{"compound": "trigonal trimagnesium diantimonide", "space_group": "P-3m1", "system": "start: r²SCAN", "method": "G0W0@r2SCAN", "minimum direct G0W0 band gap (r2SCAN starting point) [eV]": 2.13, "direct QP gap minus fundamental QP gap (G_0W_0 from r2SCAN) [eV]": 1.13}
{"compound": "O3-RhNaO2", "method": "G0W0@r2SCAN", "minimum direct G0W0 band gap (r2SCAN starting point) [eV]": 3.08, "direct QP gap minus fundamental QP gap (G_0W_0 from r2SCAN) [eV]": 0.10, "expt.": "band gap = 1.8 eV (298 K, UV-vis diffuse reflectance)"}
{"compound": "Sc2ZrO5", "space_group": "P-1", "system": "start: r²SCAN", "method": "G0W0@r2SCAN", "minimum direct G0W0 band gap (r2SCAN starting point) [eV]": 6.09, "direct QP gap minus fundamental QP gap (G_0W_0 from r2SCAN) [eV]": 0.03}
{"compound": "ZnBe3ReN5", "space_group": "Cc", "method": "G0W0@r2SCAN", "minimum direct G0W0 band gap (r2SCAN starting point) [eV]": 2.35, "direct QP gap minus fundamental QP gap (G_0W_0 from r2SCAN) [eV]": 0.07}